First-principles data

Cs2PbICl3 (space group #107) | r2SCAN+rVV10 | volume per atom 41.0 Å^3/atom
RaMnTeO6 (space group #149), at p = 6 GPa | BEEF-vdW | volume per atom 14.8 Å^3/atom
CsBaN3O6 (space group #146) | r2SCAN+D4 | volume per atom 18.6 Å^3/atom
ordered Mg0.25Zn0.75O (space group #215), -4.5% uniaxial strain parallel to [001] | DFT (r2SCAN) | volume per atom 11.8 Å^3/atom
B33 HfPt (space group Cmcm) | rVV10 | volume per atom 19.4 Å^3/atom [measured: HfPt (Pm-3m): volume = 16.85 Å³/atom (diffraction)]
TiTa4 (space group #166) | hybrid DFT (HSE06) | volume per atom 17.9 Å^3/atom
SrP2 (space group #11) | DFT (r2SCAN) | volume per atom 23.1 Å^3/atom
LiBaCeCl6 (space group P-31c) | r2SCAN+U | volume per atom 30.8 Å^3/atom
AgHgBrF2 (space group #11) | r2SCAN+rVV10 | volume per atom 18.9 Å^3/atom
chromium dinitride (space group #194) | r2SCANh | volume per atom 7.7 Å^3/atom
Sr2Pt2In (space group C2/c) | DFT (r2SCAN) | volume per atom 25.2 Å^3/atom [measured: volume = 24.86 Å³/atom (diffraction)]
alpha-caesium antimony chloride (space group #150) | LAK | volume per atom 33.3 Å^3/atom [measured: volume = 33.68 Å³/atom (diffraction)]